DFT results

We ran DFT-LDA on MoTiSTe₃ (No. 8) and found that its calculated band gap is 0.00 eV.

When gallium selenide (No. 166) is calculated with HSE06 hybrid DFT, the calculated band gap is 2.57 eV. Measurements on GaSe (layered) find a band gap of 2.05 eV.

When N (P42/mnm) (at 1 GPa) is calculated with DD-RSH-CAM, the calculated band gap is 13.90 eV. In the lab, N2 (Pa-3) shows an optical gap of 8.5 eV (film, 6 K, VUV absorption).

When Ir₆Ni₅Cr (No. 12) is calculated with HSE06 hybrid DFT, the calculated band gap is 0.00 eV.

When Ti2PbC (P63/mmc) is calculated with HSE06 hybrid DFT, the calculated band gap is 0.00 eV.

When Ni₂GeS₄ (No. 227) (+1.5% biaxial strain in the (001) plane) is calculated with optB88-vdW, the calculated band gap is 0.00 eV.

We ran HSE06 hybrid DFT on CrBaF₆ (No. 12) and found that its calculated band gap is 3.08 eV.

We ran HSE06+D3 on C₅H₅NO (No. 92) (at 6 GPa) and found that its calculated band gap is 4.21 eV.

When W₃In₂N₆ (No. 182) is calculated with r2SCAN meta-GGA, the calculated band gap is 0.00 eV.

When Ga₂Mo (No. 70) is calculated with r2SCAN meta-GGA, the calculated band gap is 0.00 eV.

We ran HSE06 hybrid DFT on K3Sm2ErO6 (C2/m) (remark: 4f levels left out) and found that its calculated band gap is 5.36 eV.

When CuCoTiHf (No. 216) is calculated with r2SCAN meta-GGA, the calculated band gap is 0.00 eV.

We ran HSE06 hybrid DFT on GdCrTeO6 (P-31c) and found that its calculated band gap is 4.53 eV.

We ran r2SCAN meta-GGA on RhZr (No. 221) and found that its calculated band gap is 0.00 eV. When RhZr (phase not stated) is measured, the band gap is 0 eV (a metal, no gap).

We ran rev-vdW-DF2 on PtSnTiSe₆ (No. 156) (+3.6% biaxial strain in the (0001) plane, other dimensions held) and found that its calculated band gap is 0.00 eV.

When VNb₃Ba₄O₁₂ (No. 229) is calculated with HSE06 hybrid DFT, the calculated band gap is 0.00 eV.

We ran r2SCAN meta-GGA on PdIr₃Y₂Si₄ (No. 115) and found that its calculated band gap is 0.00 eV.

When C₆H₇O₃F (No. 1) is calculated with HSE06 hybrid DFT, the calculated band gap is 6.77 eV.

When MnRb₂Cl₄F₂ (No. 139) is calculated with HSE06 hybrid DFT, the calculated band gap is 2.19 eV.

When titanium dioxide (No. 59) is calculated with GGA-PBEsol, the calculated band gap is 3.07 eV. When TiO2 (phase not stated) is measured, the band gap is 3.0 eV (298 K).

When MnAg₃F₈ (No. 148) is calculated with HSE06 hybrid DFT, the calculated band gap is 0.00 eV.

When Li2O2 (Cmce) is calculated with HSE06 hybrid DFT, the calculated band gap is 5.29 eV. As measured, Li2O2 (P63/mmc) has an optical gap of 3.0 eV (powder, 295 K, UV/Vis diffuse reflectance).

When Ni₃FeCr (No. 12) is calculated with r2SCAN meta-GGA, the calculated band gap is 0.00 eV.

When C4H4Li2O6 (P21/c) is calculated with HSE06 hybrid DFT, the calculated band gap is 6.22 eV.

We ran GGA-PBEsol on Co₄La₂AsP₃ (No. 38) and found that its calculated band gap is 0.00 eV.

We ran HSE06 hybrid DFT on Cr₂Mn₃Li₅O₁₀ (No. 2) and found that its calculated band gap is 2.79 eV.

We ran HSE06 hybrid DFT on BeZnGe2As4 (I-42m) and found that its calculated band gap is 0.46 eV.

We ran LAK on GaOsNbSr (No. 216) and found that its calculated band gap is 0.73 eV.

When Ta₂BaK₂O₇ (No. 139) is calculated with HSE06 hybrid DFT, the calculated band gap is 3.58 eV.

We ran HSE06 hybrid DFT on Li₃KO₂ (No. 14) and found that its calculated band gap is 4.79 eV.

We ran HSE06 hybrid DFT on Na4Mn3NbS8 (R-3m) and found that its calculated band gap is 0.00 eV.

We ran HSE06 hybrid DFT on lutetium oxysulfide (No. 164) and found that its calculated band gap is 4.18 eV. In the lab, it shows an optical gap of 4.48 eV (at an unstated temperature, by diffuse reflectance, on a powder).